rock-salt scandium antimonide (Fm-3m) was studied in PBEsol, where its λ_ep equals 0.115 and its electron mean free path at room temperature equals 25.71 nm.
copper dialuminide (Fm-3m) (on the lattice of AuAl2) was studied in PBEsol, where its λ_ep equals 0.362 and its electron mean free path at room temperature equals 16.66 nm.
Ni1 Zr2 (I4/mcm) (+2.4% uniaxial strain along [100], other dimensions held) was studied in PBEsol, where its λ_ep equals 0.792 and its electron mean free path at room temperature equals 2.064 nm.
Within r2SCAN, Rb (Im-3m) (at 6 GPa) is found to have a λ_ep of 0.247 and an electron mean free path at room temperature of 12.25 nm.
In experiments on TaC (Fm-3m), the electron–phonon coupling constant is 0.62. Within PBEsol, B1 tantalum monocarbide is found to have a λ_ep of 0.760 and an electron mean free path at room temperature of 4.750 nm.
Measurements on SnAs (Fm-3m) find an electron–phonon coupling constant of 0.62 (by McMillan's formula, from transport and heat capacity measurements). Within r2SCAN, NaCl-type tin arsenide is found to have a λ_ep of 0.548 and an electron mean free path at room temperature of 10.32 nm.
As measured, Be (P63/mmc) has an electron–phonon coupling constant of 0.23 (by McMillan's formula). beryllium (P6₃/mmc) was studied in r2SCAN (remark: doubtful), where its λ_ep equals 0.171.